First-principles data

Formula, Symmetry, Functional, Volume [Å³/atom], lab value
Mn2Ru4GaGe, R-3m, DFT-r2SCAN, 13, -
orthorhombic Ba1 Ge3 Ni1, "Fmm2, No. 42", MACE-MPA-0 (machine-learned potential), 21, -
triclinic C4 K3 N4 O2 Re1, "P-1, No. 2", DFT-r2SCAN, 19, volume 19.01 Å³/atom (diffraction)
monoclinic As4 Ca1 Mn8 Sr1, "P2/m, No. 10", MACE-MPA-0 (machine-learned potential), 16, -